DFT results

| compound | space group | method | result | measured |
|---|---|---|---|---|
| Sr3Hf2PbO9 | P-3m1 | r²SCAN | ρ 7.513 g/cm³; mean distance to the closest neighbouring atom 2.232 angstrom; unit cell dimension a 5.869 angstrom; unit cell dimension c 7.193 angstrom; Sr-site bond length averaged over the 12 nearest neighbours 2.936 angstrom | - |
| KZnPuTe3 | Cmcm | HSE06 | calculated minimum direct band gap 1.78 eV | - |
| Y2NbIr4Ga3 | P-4m2 | r²SCAN | average volume per atom 18.4 Å³/atom | - |
| MgB4 | Pnma | r²SCAN | unit cell dimension a 5.482 angstrom; unit cell dimension b 4.380 angstrom; unit cell dimension c 7.400 angstrom | a = 5.464, b = 4.428, c = 7.472 Å (diffraction, on the paper's own axes) |